Computed values

[PBEsol] ordered Ta0.5Nb0.5N (Pmc21): min. optical phonon freq. at Γ (imag. as negative) = 92.68 cm-1
[r2SCAN] SrCrCuAs2 (I-4m2): Im ε_inter at ħω = 3 eV = 7.3, Im ε_inter at ħω = 5 eV = 6.7
[r²SCAN+rVV10 shifted to the HSE06 gap] C6H3B3F9K3 (P-1): absorption threshold for vertical transitions at α = 1 μm⁻¹ = 5.78 eV, computed absorption onset relative to the band gap = 0.01 eV, absorption threshold for vertical transitions at α = 10 μm⁻¹ = 5.78 eV, optical absorption coefficient for vertical transitions at a wavelength of 589 nm = 0.00 per μm, ideal PCE at 0.5 μm absorber thickness (direct transitions only) = 0.0 %
[r²SCAN shifted to the HSE06 gap] KLi2Bi3S6 (C2/m): n(589 nm) at 32° from the a axis = 2.94, refractive index at 45° from [001] at a wavelength of 589 nm = 3.24, index of refraction along b at a wavelength of 589 nm = 3.28
[r²SCAN+U] Li2NiRhO4 (P2/m): E_form = -1.55 eV atom⁻¹
[r²SCAN with HSE06 band edges] strontium magnesium tetrafluoride (Cmc21), La_Sr center, in the growth regime where the defect forms most readily (remark: further charges may be stable): E_form (EF at midgap) = -2.44 eV
[r²SCAN shifted to the HSE06 gap with spin–orbit coupling] Rb2Pb3Br8 (C2/m): refractive index n (λ → ∞) = 1.95, electronic contribution to the dielectric constant = 3.81, real part of the complex refractive index at 589 nm = 2.05, double refraction at long wavelengths = 0.024, birefringence at a wavelength of 589 nm = 0.033, νd = 13
[r²SCAN shifted to the HSE06 gap] Tl2ScIO8 (Cmmm): refractive index n (λ → ∞) = 2.14, electronic contribution to the dielectric constant = 4.60, real part of the complex refractive index at 589 nm = 2.28, double refraction at long wavelengths = 0.153, birefringence at a wavelength of 589 nm = 0.197, absorption threshold for vertical transitions at α = 1 μm⁻¹ = 2.30 eV
[r²SCAN-L] Fe4Al (I4/m) (remark: doubtful: it includes the strain energy of another functional's geometry): E_form = -0.11 eV atom⁻¹
[HSE06] MgTi2Pt3 (P4/mmm): min. optical phonon freq. at Γ (imag. as negative) = 63.85 cm-1
[r²SCAN+rVV10] AgBiP2S6 (P-1): computed rate of change of the minimum vertical gap with the natural logarithm of volume = -0.15 eV, hydrostatic bulk modulus = 25.6 GPa
[optB88-vdW] β-palladium monohydride: average volume per atom = 8.8 Å3/atom [expt.: volume = 8.52 Å³/atom (diffraction)]
[r²SCAN with HSE06 band edges] β-triboron silicide, Al_Si center, site multiplicity 8, Wyckoff letter h, frac. coords 0 0.15 0.0 (remark: further charges may be stable): full width at half maximum of the emission band at room temperature for hole capture at charge -1 = 0.32 eV
[r²SCAN+rVV10] tetragonal ZrO2 (101) covered by rock-salt TbTe (100): smallest cross-interface atomic separation = 2.18 Å, interfacial dipole shift = -0.07 eV
[r2SCAN] LuWN3 (P21/m): min. optical phonon freq. at Γ (imag. as negative) = 79.20 cm-1, mean electronic dielectric constant ε∞ = 7.145, orientationally averaged refractive index in the long-wavelength limit = 2.673
[r²SCAN+U] double perovskite Ba2CoReO6: vib. free energy (50 K) = 53 meV/atom, vib. free energy (100 K) = 50 meV/atom, vib. free energy (200 K) = 38 meV/atom, vib. free energy (298 K) = 17 meV/atom, vib. free energy (600 K) = -86 meV/atom, vib. free energy (1000 K) = -280 meV/atom
[HSE06] SrAgAs (Immm): computed minimum direct energy gap = 0.647 eV, Hill shear modulus = 29.74 GPa, Hill-averaged Young's modulus = 74.26 GPa, relative energy vs. the P-6m2 polymorph = 110.8 meV/atom, polycrystalline Poisson's ratio ν (Hill average) = 0.249, longitudinal acoustic velocity (polycrystalline average) = 3.890 km/s
[DD-RSH-CAM] Mg5CdO6 (C2/m), Li_Cd center (remark: further charges may be stable): trap level Et − Ev (+/0) = 0.92 eV, trap depth Ec − Et (+/0) = 5.32 eV, trap level Et − Ev (0/-) = 1.29 eV, trap depth Ec − Et (0/-) = 4.95 eV
[PBEsol] GaAl5P4As2 (Cm): average volume per atom = 21.2 Å3/atom
[r²SCAN+SOC] Cd2TaAlB8 (P6/mmm): D(E) averaged from about 0.4 eV below to about 0.4 eV above EF = 0.178 states/eV per atom
[HSE06] ordered Sc3Ta0.5Nb0.5O (Fm-3m) (remark: without LO-TO splitting): top zone-centre optical mode = 396 cm-1
[PET-MAD-S 1.6+D3(BJ) (machine-learned potential)] Sc2InN3 (P-3m1), under an applied pressure of 2 GPa: average volume per atom = 11.4 Å3/atom
[r2SCAN] ordered Hf0.5Zr0.5RuAs (P-4m2): D(E) averaged from about 0.2 eV below to about 0.2 eV above EF = 1.112 states/eV per atom
[r2SCAN] Zn2GaCr3Se8 (R-3m): Néel temperature TN = 134 K, MFA critical temperature Tc = 207 K, Curie–Weiss temperature = 114 K, total magnon bandwidth W_mag = 55 meV, speed of the fastest magnons = 7.4 km/s, min. magnon speed = 5.4 km/s